* 3R-MoS2 (R3m): HSE06+D3 HSE06 maximum zone-center phonon frequency without the non-analytical term correction 500 1/cm, HSE06 intensity of the strongest IR band as a share of the total IR intensity 84 %, maximum IR mode intensity calculated with HSE06 54 km/mol per formula unit, total IR intensity per unit volume (HSE06) 1.30 km/mol per Å³, position of the strongest IR peak (HSE06) 408 1/cm [experiment: MoS2 (P63/mmc): highest zone-centre phonon = 470 cm⁻¹ (300 K, infrared reflectivity)]
* NiCuO2 (C2/m): HSE HSE06 maximum zone-center phonon frequency without the non-analytical term correction 597 1/cm, maximum IR mode intensity calculated with HSE06 791 km/mol per formula unit, total IR intensity per unit volume (HSE06) 54.28 km/mol per Å³, HSE06 intensity of the strongest IR band as a share of the total IR intensity 38 %, position of the strongest IR peak (HSE06) 467 1/cm